(111)-oriented Sr₂Fe₂O₅ surface in Fmmm by r²SCAN (remark: may be polar) → surface energy 1.07 J/m2
cubic perovskite BaMoO₃, +1.2% biaxial strain in the (001) plane by PET-MAD-S 1.6 (machine-learned potential) → lowest optical phonon at the zone centre (negative if imaginary) 139.1 cm⁻¹
BaTe2F10 in C2/c, electrons by HSE06+SOC → Seebeck coefficient at 300 K (doping 1e+18 per cm³) -599 μV/K, Seebeck coefficient at 300 K (doping 1e+19 per cm³) -402 μV/K, Seebeck coefficient at 300 K (doping 1e+20 per cm³) -210 μV/K, Seebeck coefficient at 300 K (doping 1e+21 per cm³) -51 μV/K
Y2ThSiON4 in Cmc21 by r²SCAN → bulk modulus 93 GPa
ScZrTi₂As₂ in I4mm by r²SCAN → bulk modulus 127 GPa
CdHgZn₂Te₄ in P4̄2m by r²SCAN → mean electron mass 0.07 m_e
half-Heusler titanium cobalt antimonide by r²SCAN → energy above hull 0.0 meV/atom, cohesive energy 4.64 eV/atom, density 7.57 g/cm³, formation energy with spin-orbit coupling -0.655 eV/atom
GaAlSb2 in I-42d by AMSET without the carriers' screening of phonons (r2SCAN's bands fitted to HSE06's, with spin-orbit coupling) → Seebeck coefficient with 10¹⁹ electrons per cm³ at 900 K by AMSET -450 μV/K, rate at which polar phonons scatter electrons in the pure crystal at 900 K 25.2 per ps
Cr₂Pt₉Ag in P4/mmm by r²SCAN → states at the Fermi level 1.14 per eV per atom
β-HfMo2O8 in C2/c, self-trapped electron by r²SCAN → trapping energy 0.57 eV, level below conduction band 1.50 eV, distortion energy 0.93 eV, hopping barrier 0.24 eV
K3CaZn2F9 in P-3m1 by r²SCAN → field gradient Vzz (Ca) -0.94 ×10²¹ V/m², field gradient's asymmetry (Ca) 0.00, quadrupole coupling size (Ca) 0.925 MHz, highest NQR line (Ca) 0.198 MHz, field gradient Vzz (Zn) 0.25 ×10²¹ V/m², field gradient's asymmetry (Zn) 0.00
Pt₁₅ZnSn₄ in P4/mmm by r²SCAN → electrons per atom (filled shells, Pt 5d) 9.0, band centre from the Fermi level (filled shells, Pt 5d) -3.36 eV, electrons per atom (filled shells, Zn 3d) 10, band centre from the Fermi level (filled shells, Zn 3d) -6.96 eV, electrons per atom (filled shells, Sn 5s) 1.4, band centre from the Fermi level (filled shells, Sn 5s) -8.05 eV
Sr₂Pd₃Sn in R3̄m by r²SCAN → plasma frequency 3.98 eV, rms Fermi velocity 5.98 ×10⁵ m/s, resistivity times mean free path 20.4 ×10⁻¹⁶ Ω m², lowest plasma frequency 3.35 eV, highest plasma frequency 5.00 eV, resistivity times mean free path along best axis 13.5 ×10⁻¹⁶ Ω m²
AgZnGaSe₃ in Cm, +1% uniaxial strain along [010] by r2SCAN+D3(BJ)-ATM → energy relative to the unstrained cell 0.466 meV/atom, uniaxial stress, positive in tension 0.620 GPa
antiperovskite Sc3InN in Pm-3m, compare: mixture by PBEsol → volume in PBEsol 17.22 Å³ per atom, formation energy in PBEsol -1.234 eV per atom; vs lab value: volume 17.60 Å³/atom (diffraction)
ZrNb₅C₅ in C2/m by r²SCAN → energy of formation -0.71 eV/atom